| Compound | Space group | Case | Method | Result | experiment |
|---|---|---|---|---|---|
| tetragonal BeCu2GeTe4 | I-4 | at 300 K | r²SCAN+rVV10 | a-axis lattice thermal conductivity 13 W m-1 K-1; κph ∥ b 13 W m-1 K-1; lattice part of the thermal conductivity along c 12 W m-1 K-1 | - |
| rhombohedral WCoZn2O6 | R3 | at 300 K | r²SCAN+U | lattice thermal conductivity 2.3 W m-1 K-1; phonon thermal conductivity of the isotopically pure crystal 2.3 W m-1 K-1; polycrystalline lattice thermal conductivity (100 nm grain size) 1.9 W m-1 K-1; phonon thermal diffusivity 0.75 mm²/s; CV 3.01 MJ/(m³ K); Cv-weighted anharmonic phonon linewidth as % of frequency 5.2 | - |
| 4H-Ge | P63/mmc | at 300 K | r2SCAN | lattice thermal conductivity 44 W m-1 K-1; phonon thermal conductivity of the isotopically pure crystal 50 W m-1 K-1; polycrystalline lattice thermal conductivity (100 nm grain size) 16 W m-1 K-1; phonon thermal diffusivity 26 mm²/s; CV 1.68 MJ/(m³ K); Cv-weighted anharmonic phonon linewidth as % of frequency 0.43 | Ge (Fd-3m): thermal conductivity = 60 W/(m K) (300 K, handbook value) |
| hexagonal La2Si3O9 | P63/m | at 600 K | r2SCAN | a-axis lattice thermal conductivity 1.8 W m-1 K-1; κph ∥ b 1.8 W m-1 K-1; lattice part of the thermal conductivity along c 1.6 W m-1 K-1 | - |